IrSn₂ in Fm3̄m, #225
functional: MACE-MPA-0 (machine-learned potential)
energy of formation: -0.29 eV/atom

SiC in Cm, #8
functional: r2SCAN
density of states within about 0.2 eV of the Fermi level: 0.145 states/eV per atom

Rb₂FeO₃ in Cmcm, #63
functional: r2SCAN+U
volume: 20.0 Å³/atom

ordered W₀.₅Mo₂.₅Pt in P4̄m2, #115
functional: PBEsol
lowest optical phonon at the zone centre (negative if imaginary): 92.65 cm⁻¹

AgMo₃ in Pm3̄m, #221
functional: LDA
lowest optical phonon at the zone centre (negative if imaginary): 158.2 cm⁻¹

Ba₇Hf₆TiO₂₁ in R3̄, #148
functional: r2SCAN
static permittivity: 56.5

SiMe(tBu)2(OMe), 400 °C
functional: B3LYP-D3(BJ) saddle energies with OrbMol vibrations in transition-state theory
log10 of the selectivity for oxide: 4.85

K₄ZnAs₂ in R3̄m, #166, P = 0.5 GPa
functional: r2SCAN
lattice constant a: 5.676 Å
lattice constant c: 26.66 Å
density: 2.489 g/cm³
mean distance to the nearest neighbour: 2.889 Å
shortest distance from K to its first shell of neighbours: 3.278 Å
longest distance from K to its first shell of neighbours: 3.964 Å
experiment: K4ZnAs2 (R-3m) at ambient pressure: a = 5.753, c = 26.866 Å (293 K, diffraction structure refinement)

YNiBC in P4/nmm, #129
functional: PBEsol
volume: 11.8 Å³/atom

KAgY₂S₄ in R3̄m, #166
functional: HSE06
calculated least direct gap: 3.47 eV

K₂NiAs₂ in Cmcm, #63
functional: HSE06
calculated least direct gap: 1.41 eV

AlBP2 in P-4m2
functional: LDA
lowest optical phonon at the zone centre (negative if imaginary): 189.3 cm⁻¹

Ta3O7F in P2/c
functional: r2SCAN+rVV10
volume: 12.0 Å³/atom

Cu₂FeVO₄ in P2₁/m, #11
functional: r2SCAN
largest atomic moment: 3.82 μB
magnetisation: 0.00 T
lead of parallel spins over the best other order: -44 meV per magnetic atom

TiNbC₂ in P4/mmm, #123
functional: r2SCAN
remark: doubtful: it includes the strain energy of another functional's geometry
energy of mixing from TiC and NbC in the Fm-3m structure: -34.75 meV/atom

Rb₃BiF₆ in R3̄, #148
functional: HSE06
calculated least direct gap: 6.24 eV